[HSE06 with spin–orbit coupling] hexagonal lithium phosphide, conduction electrons: thermoelectric power at 900 K and a carrier density of 1e+18 cm⁻³ = -542 μV K⁻¹, thermoelectric power at 900 K and a carrier density of 1e+19 cm⁻³ = -346 μV K⁻¹, thermoelectric power at 900 K and a carrier density of 1e+20 cm⁻³ = -163 μV K⁻¹
[optB86b-vdW] NbPt3 (space group P21/m): lattice parameter a = 4.902 Å, lattice constant b = 5.573 Å, lattice parameter c = 9.344 Å, lattice parameter β = 100.69 deg; vs experimental value: b = 5.537 Å (on the paper's own axes)
[DFT (PBEsol)] MnFe2Si (space group Fm-3m): lowest zone-center optical phonon frequency (negative if imaginary) = 248.9 cm⁻¹
[r2SCAN+U+rVV10] TlFeBr3 (space group Pnma): B/G = 2.16, speed of sound (longitudinal) = 2.76 km s⁻¹, speed of sound (transverse waves) = 1.47 km s⁻¹, average sound velocity = 1.65 km s⁻¹, Debye characteristic temperature = 162 K, minimum lattice contribution to the thermal conductivity = 0.35 W m-1 K-1